DFT results

Compound & Space group & System & experiment & Method & Mean atomic volume [Å3/atom] \\
\hline
body-centered cubic vanadium & - & - & volume = 13.86 Å³/atom (diffraction) & r2SCAN & 13.3 \\
AgCuCdGeSe4 & I-4 & - & - & PBEsol & 24.1 \\
gold(II) sulfate & I-4 & - & AuSO4 (Pbca): volume = 14.71 Å³/atom (diffraction) & r2SCAN+D4 & 13.0 \\
B8 aluminum arsenide & - & - & AlAs (F-43m): volume = 22.67 Å³/atom (diffraction) & LDA & 17.7 \\
Li2V2(PO4)3 & P21/c & - & - & r2SCAN+U & 11.6 \\
BaCr(PO4)2 & C2/m & - & - & r2SCAN+U & 13.2 \\
CuF3 & P6322 & - & - & WC & 10.7 \\
Ag2ZnGeS4 & Pmn2_1 & - & - & HSE06 & 21.8 \\
Ta2TiNi & P4mm & - & - & mBEEF & 15.4 \\
monoclinic neodymium aluminum borate & C2/c & - & - & r2SCAN & 9.2 \\
Fe6AlGe2 & P-62m & - & - & PBEsol & 11.8 \\
Sr2Cr3As2O2 & I-4m2 & at 12 GPa & - & PBEsol & 14.3 \\
OsOCl4 & P2_1/c & - & - & r2SCAN+rVV10 & 23.5 \\
NaBiHf2O6 & Imm2 & +2% uniaxial strain along [001] & - & r2SCAN & 13.3 \\
Sr2Fe2O5 & Pbam & - & Sr2Fe2O5 (Ima2): volume = 13.57 Å³/atom (diffraction) & r2SCAN+U & 13.0 \\
Ta18PtGe11 & C2 & - & - & r2SCAN & 16.5 \\
Zn2InSb2 & P-3m1 & - & - & SevenNet-0 (machine-learned potential) & 27.4 \\
InGaAl2Sb2As2 & Cm & - & - & HSE06 & 27.2 \\
Zr3Ta2C5 & R-3m & - & - & r2SCAN & 12.2 \\
GdCrSO6 & P-31c & - & - & r2SCAN+U & 11.0 \\
YZn3Al2 & Cmmm & - & - & BEEF-vdW & 18.0 \\
Ba3Fe3Ge2NbO14 & P321 & - & - & r2SCANh & 14.8 \\
Ba2Pd6AlAs & R-3m & - & - & r2SCAN & 21.9 \\
ordered Mg0.5Cd0.5Te & Pmc2_1 & - & - & r2SCAN & 34.5 \\